First-principles data

monoclinic Cl8La2Pb (C2/m, No. 12) was studied in r2SCAN+rVV10, where its calculated band gap equals 3.8 eV.
triclinic C6H14Cl2N2O2Zn (P-1, No. 2) was studied in HSE, where its calculated band gap equals 5.8 eV.
monoclinic Al3In5N8 (Cm, No. 8) was studied in LDA, where its calculated band gap equals 0.6 eV.
Within r²SCAN, monoclinic CoCu5 (C2/m, No. 12) is found to have a calculated band gap of 0.0 eV.
Within HSE, monoclinic Br3CuK (P2_1/c, No. 14) is found to have a calculated band gap of 2.1 eV.
Within HSE, a (11-20) film of ZnAlPS (about 13 Å thick (on the ordered crystal's own axes)) is found to have a calculated band gap of 2.6 eV.
Within HSE, monoclinic C5H12ClGaO (P2_1/c, No. 14) is found to have a calculated band gap of 6.3 eV.
tetragonal LiSb4Y2 (P-4m2, No. 115) (in the unit cell of Y2ZnSb4) was studied in HSE, where its calculated band gap equals 0.0 eV.
ferroelectric LiTaO3 (R3c) (on the r2SCAN structure) was studied in PBE0, where its calculated band gap equals 6.2 eV. In the lab, it shows an optical gap of 4.64 eV (single crystal, optical absorption).
tetragonal HfMg2Rh4Sn (P4/mmm, No. 123) was studied in r²SCAN, where its calculated band gap equals 0.0 eV.
Within MS-PBEl, tetragonal tungsten hemiboride (I4/mcm, No. 140) (-2.25% [001] uniaxial strain) is found to have a calculated band gap of 0.0 eV. Experimentally, unstrained W2B (I4/mcm) has a band gap of 0 eV (a metal, no gap).
triclinic IInTe (P-1, No. 2) was studied in N12-SX, where its calculated band gap equals 1.6 eV.
monoclinic CH3CoNa3O7P2 (P2_1/m, No. 11) was studied in HSE, where its calculated band gap equals 4.7 eV.
Within HSE, monoclinic Br6MoPb (C2/m, No. 12) is found to have a calculated band gap of 0.0 eV.
Within G0W0 with spin-orbit coupling, tetragonal BiFS (P4/nmm, No. 129) is found to have a calculated band gap of 2.0 eV.
tetragonal Ba2BiH (P4/nmm, No. 129) was studied in r2SCANh, where its calculated band gap equals 1.4 eV.
Within HSE, trigonal Cs3K2RbSb2 (P3m1, No. 156) is found to have a calculated band gap of 0.7 eV.
monoclinic tellurium disulfide (C2, No. 5) (+3.6% (100) biaxial strain, out-of-plane dimension fixed) was studied in GW (G0W0 from r2SCAN), where its calculated band gap equals 1.8 eV.
monoclinic In2Ti5 (C2/m, No. 12) (-1% [001] uniaxial strain) was studied in GGA-PBEsol, where its calculated band gap equals 0.0 eV.
Within AM05, Ru2Ni2Cu3 (R3m) is found to have a calculated band gap of 0.0 eV.
Within HSE, rhombohedral Al2N7Sc3Y2 (R3m, No. 160) is found to have a calculated band gap of 1.1 eV.
Within HSE12, hexagonal C8La (P6/mmm, No. 191) is found to have a calculated band gap of 0.0 eV.
cubic RhScTe (F-43m, No. 216) was studied in r²SCAN, where its calculated band gap equals 0.8 eV.
triclinic F16H4MnSb2 (P-1, No. 2) was studied in HSE, where its calculated band gap equals 4.7 eV.
Within DD-RSH-CAM, hexagonal tungsten(IV) selenide (P-6m2, No. 187) ((0001) biaxial strain, ε = -3%) is found to have a calculated band gap of 1.6 eV. In experiments on unstrained WSe2 (2H), the band gap is 1.2 eV (indirect, bulk).
Within PBE0, La2O3 (Pnma) is found to have a calculated band gap of 4.6 eV. In the lab, La2O3 (P-3m1) shows a band gap of 5.4 eV.
Within HSE, tetragonal BeS5Zn4 (I-4m2, No. 119) is found to have a calculated band gap of 3.7 eV.
rhombohedral CuO24P6Sb3 (R3, No. 146) was studied in HSE, where its calculated band gap equals 3.0 eV.
Within r²SCAN, orthorhombic N2Zr3 (Immm, No. 71) is found to have a calculated band gap of 0.0 eV.
tetragonal CaO6Sn2Sr (P4/mmm, No. 123) was studied in DD-r2SCANH, where its calculated band gap equals 4.5 eV.
Within QSGW, SbSeBr (P63mc) (on the lattice of SbSeCl) is found to have a calculated band gap of 1.6 eV. Experiment gives unstrained SbSeBr (Pnma) a band gap of 1.92 eV (single crystal, photoconductivity spectrum).
Within HSE, K3PaU2As6 (C2/m) is found to have a calculated band gap of 1.1 eV.